DFT results

GaCrMoC [P-6m2] was studied in DFT-r2SCAN, where its position of the reflectivity dip equals 520 nm and its R at the reflectance dip equals 45 %.
Al2In4Sr3 [C2/m] was studied in DFT-r2SCAN, where its CIELAB lightness L* equals 81, its CIELAB red-green coordinate a* equals -1, its CIE 1976 b* coordinate equals 2 and its chroma in the CIE L*a*b* colour space equals 2.
CuBeAlO3 [R3m] was studied in DFT-r2SCAN, where its crystal density equals 4.63 g/cc, its formation energy with respect to competing phases equals 6 meV atom⁻¹ and its energy of cohesion equals 5.81 eV atom⁻¹.
Within DFT-r2SCAN, NiMg14La [Amm2] is found to have a La 5d orbital occupancy per atom of 3.5, a La 5d-band center vs. E_F (occupied states) of -1.53 eV, a La 4f orbital occupancy per atom of 0.1, a La 4f-band center vs. E_F (occupied states) of -1.15 eV, a Ni 3d orbital occupancy per atom of 9.1 and a Ni 3d-band center vs. E_F (occupied states) of -1.46 eV.
Within r2SCAN+rVV10, YLa3Se6 [R-3] is found to have a CBM effective mass of 2.80 m_e.
dirubidium manganese tetrafluoride [Fmmm] was studied in mBJ, where its net spin moment equals 0.00 μB/atom.
Al2Sr3Ge4 [C2/m] was studied in DFT-r2SCAN, where its elastic constant C44 equals 24.5 GPa, its elastic constant C55 equals 23.4 GPa, its elastic constant C66 equals 28.8 GPa, its elastic constant C15 equals -2.4 GPa, its elastic constant C25 equals -10.3 GPa and its elastic constant C35 equals -2.1 GPa.
Within DFT-HSE06, GeSeS [Pmmn] is found to have a calculated band-gap energy of 1.02 eV.
CrRbP2O5S2 [C2] was studied in DFT-r2SCAN, where its m*_h,b equals 2.3 m_e, its effective hole mass along a direction tilted 5° from the normal to the b–c plane equals 5.5 m_e and its hole effective mass at 5° from the c axis equals 32 m_e.
A random alloy of In2Se2.889O0.111 [P61] was studied in DFT-HSE06, where its calculated SOC-corrected band gap equals 1.81 eV.
YScIn2N4 [P4mm] (-1% biaxial strain in the (001) plane) was studied in HISS, where its softest optical mode frequency at q = 0 (negative if unstable) equals 116.1 1/cm.
Hole carriers in ordered InSe0.5S0.5 [P3m1] was studied in r2SCAN + spin-orbit coupling (remark: The undoped crystal's own electrons and holes change the coefficient by 10 μV/K or more up to 10¹⁸ per cm³ at 900 K, and the second set's often at heavier doping and lower temperature too. Those values hang on the gap, and on giving electrons and holes the same relaxation time. r2SCAN usually makes a gap too narrow. HSE06 gives these bands a gap of 1.04 eV), where its absolute Seebeck coefficient S(T = 900 K) at doping level N = 1e+18 cm⁻³ equals 323 μV/K, its absolute Seebeck coefficient S(T = 900 K) at doping level N = 1e+19 cm⁻³ equals 444 μV/K, its absolute Seebeck coefficient S(T = 900 K) at doping level N = 1e+20 cm⁻³ equals 256 μV/K and its absolute Seebeck coefficient S(T = 900 K) at doping level N = 1e+21 cm⁻³ equals 93 μV/K.
Within PET-OMat-S (machine-learned potential), beta-TaNO [P2_1/c] is found to have an average volume per atom of 10.9 Å³ per atom. Experiment gives TaNO (P21/c) a volume of 10.66 Å³/atom (diffraction).
Within DFT-r2SCAN, PdSr3P4 [Immm] is found to have a calculated band-gap energy of 0.00 eV.
Within DFT-r2SCAN, Zn2Co2La7 [Cmmm] is found to have an imaginary part of the interband dielectric function at 3 eV of 11 and an imaginary part of the interband dielectric function at 5 eV of 5.4.
Nb4CuC2S4 [P3m1] was studied in r2SCAN+rVV10, where its average volume per atom equals 15.2 Å³ per atom.
Co2AgF12 [P-1] was studied in r2SCAN+U+rVV10, where its in-plane conduction-band effective mass equals 2.8 m_e, its electron effective mass m_n* (density of states) equals 2.9 m_e, its conduction band effective density of states N_c at 300 K equals 1.3e+20 cm^-3, its energy separation to the next conduction band of the same spin equals 0.56 eV, its separation between the spin-up and spin-down conduction band minima equals 0.17 eV and its valence-band hole effective mass equals 8.3 m_e.
Within r2SCAN+rVV10 with HSE06 band edges, Fm-3m DyH2(111) on F-43m CdSe(110) (remark: this method failed a lab check: a barrier's change between two metals on one substrate; 4f levels left out) is found to have an electron barrier height of -0.33 eV and a hole barrier height of 1.72 eV.
Ir2NiTa [P4/mmm] was studied in DFT-r2SCAN, where its Curie transition temperature equals 244 K, its mean-field estimate of the ordering temperature equals 279 K, its Curie–Weiss θ equals 279 K and its spin wave (SW) bandwidth W_SW equals 274 meV.
Within r2SCAN+SOC, ordered Zr0.75Ti0.25TaSi [I4mm] is found to have an average volume per atom of 17.8 Å³ per atom.
Within DFT-r2SCAN, Pt4Mg2Si3 [Cmce] is found to have an absorption cross section per unit volume of a small sphere in water from 400 to 700 nm of 21 μm²/μm³ and an absorption cross section per unit volume of a small sphere in water from 700 to 1350 nm of 5.2 μm²/μm³.
monolayer InSe on Ru(10-11) was studied in r2SCAN+rVV10 (remark: the sheet didn't stay whole), where its unrelaxed work of separation W_sep equals 3.608 J m-2, its out-of-plane spacing between the 2D layer and the electrode equals 1.837 Å, its work function Φ of the contact equals 5.084 eV and its sheet-induced vacuum level shift equals 0.048 eV.
A Na vacancy (V_{Na}) in pectolite (NaCa2Si3O9H) was studied in r2SCAN with HSE06 band edges (remark: further charges may be stable), where its zero-phonon line (ZPL) for electron capture at q = 0 equals 4.85 eV, its relaxation energy E_rel (electron capture, initial charge 0) equals 1.34 eV, its mean phonon energy E_ph for capture of an electron by the 0 charge state equals 76 meV, its S (Huang–Rhys, lower bound) for e⁻ capture at q = 0 equals 17.6, its classical barrier for electron capture by multiphonon emission at a center of charge 0 equals 2.30 eV and its luminescence band maximum for radiative capture of an electron by the defect with charge 0 equals 3.51 eV.
VPdAu6 [C2/m] was studied in DFT-PBEsol, where its formation energy equals -0.03 eV atom⁻¹.
Within DFT-r2SCAN, NbSc3Ag6NdKO12 (11-20) [P312] (remark: 4f levels left out) is found to have an E_vac − E_VBM of 5.35 eV.
ordered PbCdS0.5Se1.5 [R3m] was studied in DFT-PBEsol, where its formation energy equals -0.51 eV atom⁻¹.
Within full matrix elements in PBEsol, on HSE06's bands, Si2S3 [Pnma] is found to have a hole mobility calculated with full matrix elements of 59 cm² V⁻¹ s⁻¹.
CrTeSe4 [P2/m] was studied in r2SCAN+rVV10, where its on-site magnetic moment m_Cr equals 2.73 μ_B.
Within DFT-r2SCAN, a Pb-for-Ti substitution (Pb_{Ti}) in rhombohedral barium metatitanate (1 in 7) is found to have a lattice parameter a of 5.730 Å, a length of lattice vector c of 7.040 Å, an average distance from the impurity site to the 3 nearest atoms of 2.136 Å and a ΔV_atom/V_atom of 2.707 %.
SrCo(PO4)2 [P-1] was studied in r2SCAN+U, where its electron effective mass at 7° from [111] equals 2.4 m_e and its electron effective mass at 19° from [1−1−1] equals 6.6 m_e.
Within DFT-r2SCAN, Ga3Pt2Rh3 [Immm] is found to have a rigidity modulus of 56.2 GPa, a Young's modulus of 155 GPa, a ν of 0.38, a crystal density of 13.3 g/cc, a modulus of hydrostatic compression of 214 GPa and a universal anisotropy index A^U of 2.0.
PbB2SiO6 [R-3] was studied in DFT-PBEsol, where its formation energy equals -2.31 eV atom⁻¹.